Calculations on Ga1 S4 W1 [C2/m] with DFT (PBEsol) yield a mean atomic volume of 18.2 Å3/atom.
With r2SCAN meta-GGA, we obtain for Cu2 Pd1 Se4 Sn1 [I-42m] a mean atomic volume of 23.0 Å3/atom.
Calculations on Au3 Cs4 [R-3m] with vdW-DF-cx yield a mean atomic volume of 53.1 Å3/atom.
In the lab, Sr2Co2O5 (Ima2) shows a volume of 13.36 Å³/atom (diffraction). With LAK, we obtain for brownmillerite Sr2Co2O5 [Ima2] a mean atomic volume of 13.8 Å3/atom.
With r2SCAN+rVV10, we obtain for SbSCl [Pnma] a mean atomic volume of 25.3 Å3/atom.
Calculations on Al1 Cl6 In1 [C2] with rev-vdW-DF2 yield a mean atomic volume of 24.3 Å3/atom.
Calculations on Au1 Ga1 S2 [I-42d] with vdW-DF3-opt2 yield a mean atomic volume of 21.3 Å3/atom.
Calculations on Co1 Cr3 Rh4 [I4/mmm] with r2SCAN meta-GGA yield a mean atomic volume of 13.3 Å3/atom.
With PET-OMat-S+D3(BJ) (machine-learned potential), we obtain for Ga4 N1 P3 [P3m1] (at 12 GPa) a mean atomic volume of 16.2 Å3/atom.
Calculations on Bi2 Cd1 Sn1 [Fm-3m] (at 3 GPa) with DFT-LDA yield a mean atomic volume of 25.7 Å3/atom.
Calculations on Cd4 Hg2 S4 Se1 Te1 [P1] (biaxial ε_∥ = +3%, (001) plane) with Stillinger-Weber (force field) yield a mean atomic volume of 27.8 Å3/atom.
Calculations on Rh4IrPt4 [I4/mmm] with r2SCAN meta-GGA yield a mean atomic volume of 14.5 Å3/atom.
Calculations on CdMn3Cl8 [R-3m] with r2SCAN+U+rVV10 yield a mean atomic volume of 23.3 Å3/atom.
With DFT (PBEsol), we obtain for GaAlP2 [P-4m2] (-1.6% biaxial strain in the (110) plane) a mean atomic volume of 19.9 Å3/atom.
Calculations on B4 Hf1 Zr1 [Pmmm] with DFT (PBEsol) yield a mean atomic volume of 9.9 Å3/atom.
Calculations on Pb2 S1 Se1 [P4/mmm] with DFT (PBEsol) yield a mean atomic volume of 27.1 Å3/atom.
With r2SCAN+rVV10, we obtain for O1 S1 Sn1 [P-1] a mean atomic volume of 17.9 Å3/atom.
Calculations on TaNb5Ru2 [I4/mmm] with r2SCAN meta-GGA yield a mean atomic volume of 16.9 Å3/atom.
With r2SCAN-L, we obtain for Cu2 Ga2 Pa1 [I4/mmm] a mean atomic volume of 16.9 Å3/atom.
Calculations on CrB-type ThRu with r2SCAN meta-GGA yield a mean atomic volume of 22.3 Å3/atom.
With r2SCAN meta-GGA, we obtain for Pt1 Rh1 Zn1 [Pm] a mean atomic volume of 14.1 Å3/atom.
Calculations on O13 Ta2 Ti4 [C2/c] with r2SCANh yield a mean atomic volume of 10.0 Å3/atom.
Calculations on Ag1 In6 Sn2 [C2/m] with r2SCAN meta-GGA yield a mean atomic volume of 26.7 Å3/atom.
With r2SCAN meta-GGA, we obtain for Co1 Ge1 Mn1 Zr1 [F-43m] (biaxial ε_∥ = -1.5%, (001) plane) a mean atomic volume of 13.3 Å3/atom.